SrLa2SnO6 [R-3] / MACE-MPA-0 (machine-learned potential) / elastic constant C44: 36.70 GPa / Poisson's ratio (Hill average): 0.254 / longitudinal speed of sound in a polycrystal: 4.950 km/s / transverse speed of sound in a polycrystal: 2.841 km/s / elastic Debye temperature: 370.6 K
β-(Al₀.₆₂₅Ga₀.₃₇₅)₂O₃–β-Al₁.₂₅In₀.₂₅Ga₀.₅O₃ heterointerface, strained to β-Al₀.₅Ga₁.₅O₃ (010) / a dielectric-dependent hybrid+SOC / electron barrier from the first layer into the second: -0.578 eV / calculated first layer's gap: 6.53 eV / calculated second layer's gap: 6.02 eV
As2 Hf4 P1 Sb1 [P6̄m2] / DFT (r2SCAN) / formation energy: -1.06 eV/atom
C1 Ge7 [Cm] / DFT-LDA / lowest optical phonon at the zone centre (negative if imaginary): 67.34 cm⁻¹
Cu₅Au₆Sb (copper gold antimonide) [P2/m] / DFT (r2SCAN) / permittivity at 633 nm (ε1): -13 / permittivity at 633 nm (ε2): 13
HgCd3Se4 [P-43m], (100) surface, ending in Hg (out of HgCd) over 2 Se and, on the other side, ending in Cd (out of HgCd) over 2 Se / r2SCAN+rVV10 / mean surface energy: 0.42 J/m² / mean tensile surface stress averaged over directions: 0.2 N/m
KBa7W8O32 [P1], (010) surface / DFT (r2SCAN) / surface energy: 0.43 J/m2
MgMn₂Te₄ (magnesium manganese telluride) [Fd3̄m] / r2SCAN+rVV10 / field gradient's asymmetry (Te): 0.00
Cu₂ZnSiTe₄(110) [I4̄2m] grown on Cs₂PtCl₆(110) [Fm3̄m] / r2SCAN+rVV10 with HSE06 band edges / valence offset (film less substrate): 2.47 eV / conduction offset (film less substrate): 0.19 eV
TiTaN2 [P63/mmc] / r2SCAN+rVV10 / calculated band gap: 0.00 eV
Ba3 N7 P3 [P2/c], mobile holes (h⁺) / HSE06+SOC / Seebeck coefficient at 900 K (doping 1e+18 per cm³): 747 μV/K / Seebeck coefficient at 900 K (doping 1e+19 per cm³): 548 μV/K / Seebeck coefficient at 900 K (doping 1e+20 per cm³): 350 μV/K / Seebeck coefficient at 900 K (doping 1e+21 per cm³): 152 μV/K
L10 NbIr, substitutional silver on the niobium site (Ag_Nb), 1 in 16 / r2SCAN+SOC / density of states within about 0.4 eV of the Fermi level: 0.809 states/eV per atom
SrIrO4 [Cmc21] / r2SCAN+SOC / magnetic anisotropy constant: 21.5 MJ/m³
I1 K1 Mg1 Te1 [P3m1] / DFT (PBEsol) / volume: 37.4 Å³/atom
CaAl2O4 [P21/m], holes / r2SCAN+SOC / highest power factor over relaxation time (300 K): 8.8 ×10¹⁰ W/(m K² s) / highest power factor over relaxation time (600 K): 18 ×10¹⁰ W/(m K² s) / highest power factor over relaxation time (900 K): 32 ×10¹⁰ W/(m K² s)
ScZrS₂ (scandium zirconium sulfide) [P6₃/mmc] / DFT (PBEsol) / density: 4.85 g/cm³ / energy above competing phases: 133 meV/atom / states at Fermi level: 0.66 per eV per atom
Ti₂TaB₆ (titanium tantalum boride) [P6/mmm] / DFT-LDA / calculated band gap: 0.00 eV
Mg₃₀NiCoO₃₂ (magnesium nickel cobalt oxide) [P4/mmm] / r2SCAN+U and HSE06 / strongest infrared line: 398 cm-1 / strongest infrared line's intensity: 21497 km/mol / total infrared intensity: 37975 km/mol / highest polar longitudinal frequency: 714 cm-1
O6 Pb2 Sb1 Tm1 [C2/m] / DFT (r2SCAN) / electrons per atom (filled shells, Sb 5s): 0.7 / band centre from the valence band top (filled shells, Sb 5s): -7.94 eV / electrons per atom (filled shells, Sb 5p): 1.1 / band centre from the valence band top (filled shells, Sb 5p): -4.68 eV / electrons per atom (filled shells, O 2p): 5.0 / band centre from the valence band top (filled shells, O 2p): -2.32 eV
RaAgF₆ (radium silver fluoride) [R3̄m] / DFT (r2SCAN) / states at the Fermi level: 0.54 per eV per atom
intermetallic Ba₃Au₃Ga [C2/m] / DFT (r2SCAN) / elastic constant (C46): 1.9 GPa
Ba1 Ge2 N2 O2 [Pbcn] / DFT (r2SCAN) / r2SCAN gap without the coupling: 3.89 eV
BaEu₂Ti₂O₇ (barium europium titanium oxide) [I4/mmm] / hybrid DFT (HSE06) / calculated least direct gap: 0.73 eV
intermetallic CaMgGa [P6̄2m] / DFT (r2SCAN) / interband ε2 (3 eV): 9.8 / interband ε2 (5 eV): 3.1
InGaAs (81.25% In)–InAlAs (56.25% In) heterointerface, strained to InP (001) / HSE06+SOC / electron barrier from the first layer into the second: 0.558 eV / hole barrier from the first layer into the second: 0.313 eV / calculated first layer's gap: 0.421 eV / calculated second layer's gap: 1.29 eV
Sr₄Mn₃O₁₀ (strontium manganese oxide) [Cmce] / hybrid DFT (HSE06) / calculated least direct gap: 3.79 eV
intermetallic Y₄Ga₁₂Al [Im3̄m] / DFT (r2SCAN) / shear modulus: 25.1 GPa / Young's modulus: 67.8 GPa / Poisson ratio: 0.35 / density: 6.24 g/cm³ / hydrostatic bulk modulus: 76.6 GPa / universal anisotropy index: 0.84
intermetallic MgTaPd₁₄ [P4/mmm] / DFT (r2SCAN) / interband ε2 (0.5 eV): 79 / interband ε2 (0.75 eV): 57 / interband ε2 (1 eV): 46 / interband ε2 (1.25 eV): 37 / interband ε2 (1.5 eV): 31 / interband ε2 (2 eV): 27
As1 Ca1 Ir1 O6 [P3̄1c] / r2SCAN shifted to the HSE06 gap / refractive index at long wavelengths: 2.83 / electronic permittivity: 7.98 / birefringence at long wavelengths: 1.060 / birefringence at 589 nm: 1.752 / onset of direct absorption at 1 per μm: 1.43 eV
IrCoGe₄ (iridium cobalt germanide) [P4/mmm] / BLYP / density of states within about 0.2 eV of the Fermi level: 0.411 states/eV per atom
B1 lithium chloride / DFT (PBEsol) / mean electronic relative permittivity: 3.082 / long-wavelength refractive index (mean over directions): 1.756 / birefringence (extraordinary less ordinary index): 0.000; vs experiment: electronic permittivity 2.8 (square of refractive index), refractive index 1.662 (at 589.3 nm, immersion method)
InAl2P3 [Imm2], at 1 GPa / GFN1-xTB (tight binding) / volume: 22.7 Å³/atom